First-principles data

Crystal & Space group & Case & Functional & Remark & Calculated band gap [eV] & measured \\
\hline
thorium oxide telluride & #129 & - & HSE06 & - & 0.81 & optical gap = 1.45 eV (at an unstated temperature, by optical absorption, on a single crystal) \\
HfTaVC2 (hafnium tantalum vanadium carbide) & #160 & on the lattice of TiTaVC2 & PBEsol & - & 0.00 & - \\
Ti2SnC MAX phase & P63/mmc & - & PBEsol & - & 0.00 & - \\
Li4BaCaPt4 & P4/mmm & - & r2SCAN & - & 0.00 & - \\
In2Ta3Cl9 (indium tantalum chloride) & #12 & - & HSE06 & - & 1.67 & - \\
TiPN3 & C2/c & - & HSE06 & - & 1.66 & - \\
B1 strontium monotelluride & - & -3% uniaxial strain along [001], other dimensions held & GW (G0W0@PBE) & - & 2.55 & unstrained SrTe (Fm-3m): smallest direct gap = 3.6 eV (optical spectroscopy) \\
CsGa(SeO3)2 & #166 & - & HSE06 & - & 5.44 & - \\
K2TaNbO6 & Fm-3m & - & WC & - & 1.66 & KTa0.5Nb0.5O3 (alloy): band gap = 3.6 eV \\
GaAlO3 (gallium aluminum oxide) & #160 & +0.5% biaxial strain in the (0001) plane & GW (G0W0@PBE) & - & 3.85 & GaAlO3 (alloy, R-3c): band gap = 6.45 eV (film, XPS energy-loss onset) \\
SmInO3 (samarium indium oxide) & #185 & - & HSE06 & 4f levels left out & 3.56 & SmInO3 (Pnma): optical gap = 4.12 eV (powder, diffuse reflectance) \\
SbGaSe2Te & #160 & 2D slab, 1 layer & PBE+D3(BJ) & doubtful: the gap is so narrow that the bands may be crossed or inverted & 0.10 & - \\